Simulation summary

| Crystal | Symmetry | System | Method | Result | expt. |
|---|---|---|---|---|---|
| trigonal NiAuPb2 | P-3m1 | - | r2SCAN | DOS within ~0.2 eV of E_F 0.556 states/eV per atom; avg. Fermi velocity v_F 6.977 10⁵ m/s | - |
| monoclinic KCeNbO5 | C2/c | - | r2SCAN | E_hull 115 meV atom⁻¹; cohesive energy (E_coh) 6.20 eV per atom; calculated density 4.12 g/cm³ | - |
| MnRhO4 | Cmmm | - | r²SCAN+U | lightness (L*) 65; a* value 2; colour coordinate b* 0.00; C* 2 | - |
| tetragonal Fe4Ni15Al | P4/mmm | - | r2SCAN | enthalpy of formation -0.19 eV per atom | - |
| Sc2Be2Se | P-6m2 | - | PBEsol | shear modulus G 52 GPa; Young's modulus 131 GPa | - |
| monoclinic WTaAs3 | C2/m | (001) surface, 8.0 Å thick | r2SCAN | mean NN distance 2.535 Å; slab thickness between the outermost nuclei 6.095 Å; separation of the closest pair of atoms 2.506 Å | - |
| orthorhombic Sr2GaPS5 | Pnma | spin polarisation off | r²SCAN+rVV10 | B_0 37 GPa | - |
| orthorhombic Zr3Fe | Pnma | - | r2SCAN | largest spin magnetic moment in an atom-centered sphere 0.95 μB | - |
| monoclinic TiNb2O7 | Cm | - | r2SCAN | enthalpy of formation -3.01 eV per atom | - |
| cubic Ni2MnIn | Fm-3m | - | r2SCAN | Im ε_inter at ħω = 3 eV 10; Im ε_inter at ħω = 5 eV 5.8 | - |
| hcp Hf | P63/mmc | - | PBE0 | C33 236 GPa; C44 79.5 GPa; C66 75.0 GPa | C33 196.9 GPa (α, hcp, single crystal, 298 K, adiabatic), C44 55.7 GPa (hexagonal, single crystal, 293 K), C66 52 GPa (hcp, single crystal, 298 K, contains 4.1 mass% Zr) |
| β-Zn2P2O7 | C2/m | electrons | HSE06 with spin–orbit coupling | thermopower at 900 K for a doping level of 1e+18 cm⁻³ -529 μV/K; thermopower at 900 K for a doping level of 1e+19 cm⁻³ -332 μV/K; thermopower at 900 K for a doping level of 1e+20 cm⁻³ -151 μV/K | - |
| cubic Na4Ga3Ge3O12Br | P-43n | T = 600 K | r2SCAN | median phonon mean free path for heat conduction 31 nm; median v_g (heat carriers) 2.4 km/s; median relaxation time of heat-carrying phonons 9.1 ps | - |
| B2 TiPd | Pm-3m | under 2.5 GPa pressure | r2SCAN | a-axis lattice constant 3.142 Å; calculated density 8.258 g/cm³; mean NN distance 2.721 Å; minimum first-shell distance around Ti 2.721 Å; longest Ti bond length in the first coordination shell 2.721 Å; volumetric change -1.431 % | TiPd (Pm-3m) at ambient pressure: a = 3.18 Å (diffraction) |
| Ni2VO3(PO4) | Cm | - | r²SCAN+U | maximum phonon wavenumber 1175 1/cm; highest zone-center longitudinal optical phonon frequency 1175 1/cm; phonon band centre 440 1/cm; Debye temperature from the mean phonon frequency 845 K; width of the widest forbidden frequency range between phonon bands 132 1/cm; zero-point energy 81.9 meV atom⁻¹ | - |
| monoclinic Al3PAsSb | Cm | - | PBEsol | electron effective mass 0.32 m_0 | - |